Ge3STe2 (space group P3m1) was studied in r2SCAN+rVV10, where its volume equals 24.8 A^3/atom.
AuB2Ca3Pd9 (space group P-3m1) was studied in r2SCAN meta-GGA, where its volume equals 17.6 A^3/atom.
Within r2SCAN+rVV10, InMo3Re3Te8 (space group R3) is found to have a volume of 25.0 A^3/atom.
Y6TeSe2S3 (space group C2/m) was studied in r2SCAN meta-GGA, where its volume equals 23.4 A^3/atom.
As2InSr2 (space group Cmc21) was studied in r2SCAN+rVV10, where its volume equals 30.4 A^3/atom.
GaO3Ti (space group Pca21) was studied in r2SCAN+U, where its volume equals 12.3 A^3/atom.
BaSiSr (space group F-43m) was studied in r2SCAN meta-GGA, where its volume equals 40.1 A^3/atom.
Within MEAM (force field), Co4MnNi4 (space group I4/mmm) is found to have a volume of 11.1 A^3/atom.
high-temperature cubic ClKO4 was studied in r2SCAN meta-GGA, where its volume equals 17.3 A^3/atom. In experiments on it, the volume is 17.37 Å³/atom (diffraction).
InRh2Zn (space group P4/mmm) was studied in r2SCAN meta-GGA, where its volume equals 14.9 A^3/atom.
BaHfN2 (space group I-42d) was studied in r2SCAN meta-GGA, where its volume equals 19.1 A^3/atom.
Within HISS+SOC, AsLaRu2Si (space group I4mm) (external pressure of 2 GPa) is found to have a volume of 17.5 A^3/atom.
AsLaRh2 (space group Cmcm) was studied in r2SCAN meta-GGA, where its volume equals 19.4 A^3/atom.
Within r2SCAN meta-GGA, BeTe4Zn3 (space group P-43m) is found to have a volume of 27.0 A^3/atom.
BiNaO6Ti2 (space group C2/c) was studied in AM05, where its volume equals 15.5 A^3/atom.
Within PET-OMat-S (machine-learned potential), CoPdPtSi3 (space group P4mm) (external pressure of 5 GPa) is found to have a volume of 12.9 A^3/atom.